Computed values

Compound, Case, Theory, Volume [A^3/atom], measured
antifluorite dilithium selenide, at 6 GPa, DFT (PBEsol), 15.6, Li2Se (Fm-3m) at ambient pressure: volume 18.05 Å³/atom (diffraction)